First-principles data

Ti2InAl (P4/mmm) by r2SCAN → shear modulus 71.1 GPa, Young's modulus 175 GPa, Poisson ratio 0.23, density 5.64 g/cm³, hydrostatic bulk modulus 108 GPa, universal anisotropy index 0.41
Ba3Si2P4 (C2/c, no. 15) by r²SCAN+rVV10 (remark: without LO-TO splitting) → top optical phonon 472 cm⁻¹
C18H10Cl2N2O2 (P-1, no. 2) by r²SCAN+rVV10 → shear modulus 8.6 GPa, Young's modulus 22.3 GPa, Poisson ratio 0.30, density 1.72 g/cm³, hydrostatic bulk modulus 15.8 GPa, universal anisotropy index 9.6
Bi2Sn4Se7 (C2/m, no. 12), mobile electrons by HSE06 + SOC → Seebeck coefficient at 900 K (doping 1e+18 per cm³) -43 μV/K, Seebeck coefficient at 900 K (doping 1e+19 per cm³) -45 μV/K, Seebeck coefficient at 900 K (doping 1e+20 per cm³) -61 μV/K, Seebeck coefficient at 900 K (doping 1e+21 per cm³) -58 μV/K
cubic diamond (C), nearest-neighbor v(C)–v(C) pair by HSE06 → transition level above valence band (+2/+1) 0.30 eV, transition level below conduction band (+2/+1) 5.01 eV, transition level above valence band (+1/0) 1.00 eV, transition level below conduction band (+1/0) 4.31 eV, transition level above valence band (0/-1) 2.33 eV, transition level below conduction band (0/-1) 2.97 eV
Mg3Pb4S3Se4 (R3m), +1.12% shear strain between [11-20] and [0001] by AM05 → calculated band gap 0.37 eV
IrBiP (P2_1/c, no. 14), holes in the valence band by r²SCAN + SOC (remark: The undoped crystal's own electrons and holes change the coefficient by 10 μV/K or more up to 10¹⁸ per cm³ at 300 K, up to 10¹⁹ at 600 K and up to 10²⁰ at 900 K, and the second set's often at heavier doping and lower temperature too. Those values, of which some even have their sign reversed, hang on the gap, and on giving electrons and holes the same relaxation time. r2SCAN usually makes a gap too narrow. HSE06 gives these bands a gap of 0.44 eV) → Seebeck coefficient at 300 K (doping 1e+18 per cm³) 452 μV/K, Seebeck coefficient at 300 K (doping 1e+19 per cm³) 338 μV/K, Seebeck coefficient at 300 K (doping 1e+20 per cm³) 157 μV/K, Seebeck coefficient at 300 K (doping 1e+21 per cm³) 39 μV/K
Ag2Ga6Al (P-6m2, no. 187) by r2SCAN → mean Bader charge (Ag) -0.13 e, mean Bader charge (Ga) -0.01 e, mean Bader charge (Al) 0.33 e
Ag2Mo2O7 (C2/m) by r2SCAN → electrons per atom (filled shells, Ag 4d) 9.8, band centre from the valence band top (filled shells, Ag 4d) -1.31 eV, electrons per atom (filled shells, Mo 4d) 3.4, band centre from the valence band top (filled shells, Mo 4d) -5.05 eV, electrons per atom (filled shells, O 2p) 4.8, band centre from the valence band top (filled shells, O 2p) -3.62 eV
CaZnO2 (Pna2_1, no. 33), v(O) defect, Wyckoff position 4a (0.1, 0.14, 0.45) by r²SCAN with HSE06 band edges (remark: further charges may be stable) → zero phonon line (hole capture at charge +1) 2.10 eV, relaxation energy (hole capture at charge +1) 1.03 eV, mean phonon energy (hole capture at charge +1) 37 meV, lower bound on the Huang Rhys factor (hole capture at charge +1) 28.1, classical barrier to nonradiative capture (hole capture at charge +1) 0.28 eV, emission peak if radiative (hole capture at charge +1) 1.07 eV
Y4IrAg3 (P4/mmm, no. 123) by r2SCAN → states at Fermi level with spin-orbit coupling 0.67 per eV per atom
MgGaAlF6 (P312, no. 149) by r2SCAN → distance to the next valence band 2.59 eV
TlF (Pbcm, no. 57) by HSE06 → calculated layer band gap 4.48 eV
Ca6SnO8 (Fm-3m, no. 225), Al(Sn) defect by r²SCAN with HSE06 band edges (remark: further charges may be stable) → zero phonon line (electron capture at charge 0) 3.29 eV, relaxation energy (electron capture at charge 0) 1.33 eV, mean phonon energy (electron capture at charge 0) 56 meV, lower bound on the Huang Rhys factor (electron capture at charge 0) 23.6, classical barrier to nonradiative capture (electron capture at charge 0) 0.73 eV, emission peak if radiative (electron capture at charge 0) 1.96 eV
YRh2/4H-SiC(000-1) Schottky junction by r2SCAN → interface energy 1.04 J/m²
ordered Ca2Pt2Zn0.5Cd0.5 (Pmmn, no. 59), 2/2 superlattice by r2SCAN → volume 21.6 Å³ per atom
In5N4P (R3m, no. 160), -1.5% axial strain in the [0001] direction by r2SCAN → density of states within about 0.2 eV of the Fermi level 0.066 states/eV per atom, energy relative to the unstrained cell 2.237 meV/atom, uniaxial stress, positive in tension -2.672 GPa
NaMnF4 (P2_1/c, no. 14), (10-1) surface, top layer F, then F and NaMn, from the bulk band edges by HSE06 → surface ionization energy 8.64 eV
CaAgZn2F8 (I-4m2, no. 119) by r2SCAN → electrons per atom (filled shells, Ag 4d) 9.3, band centre from the valence band top (filled shells, Ag 4d) -1.82 eV, electrons per atom (filled shells, Zn 3d) 9.9, band centre from the valence band top (filled shells, Zn 3d) -3.41 eV, electrons per atom (filled shells, F 2p) 5.8, band centre from the valence band top (filled shells, F 2p) -2.49 eV
C12H12GdNaO12 (C222_1, no. 20) by r²SCAN+rVV10 → Curie Weiss temperature -0.37 K
TaV7 (I4/mmm), at 4 GPa by r2SCAN → density of states within about 0.2 eV of the Fermi level 1.641 states/eV per atom
Pnma YCrO3(100) on R-3c InF3(10-14) by r²SCAN+rVV10 with HSE06 band edges → valence offset (film less substrate) 4.29 eV, conduction offset (film less substrate) 2.29 eV
KCaLaH6 (P-6, no. 174) by HSE06 → calculated band gap 4.09 eV
rhombohedral Sb2Te3 by GW (G0W0@HSE06) → calculated band gap 0.50 eV [observed: band gap 0.28 eV]
IrCoRhAl4 (Amm2, no. 38), (001) in-plane biaxial strain of +2% by HSE06 → density of states within about 0.2 eV of the Fermi level 0.300 states/eV per atom, energy relative to the unstrained cell 12.02 meV/atom, mean in-plane stress, positive in tension 6.417 GPa
CuFeAlS4 (P4_122, no. 91) by r2SCAN → mean Bader basin volume (Cu) 13.3 Å³, mean Bader basin volume (Fe) 9.2 Å³, mean Bader basin volume (Al) 4.5 Å³, mean Bader basin volume (S) 22.3 Å³
Ag2VCl5Br (I4mm, no. 107) by PBEsol → calculated band gap 0.00 eV
ZrSe2 (P6_3mc, no. 186) by r²SCAN+rVV10 → mean phonon frequency (Zr) 146 cm-1, mean phonon frequency (Se) 148 cm-1
C22H14N8O14 (P-1, no. 2) by HSE06 → calculated least direct gap 2.89 eV, calculated band gap with spin-orbit coupling 2.82 eV
BaMn2Ti2O7 (Imm2, no. 44) by HSE06 → calculated least direct gap 3.48 eV
Cu4SiS4 (Pnma, no. 62) by r2SCAN → energy of formation -0.41 eV per atom
Sc2CS (R-3m, no. 166) by r2SCAN → interband ε2 (3 eV) 7.9, interband ε2 (5 eV) 7.9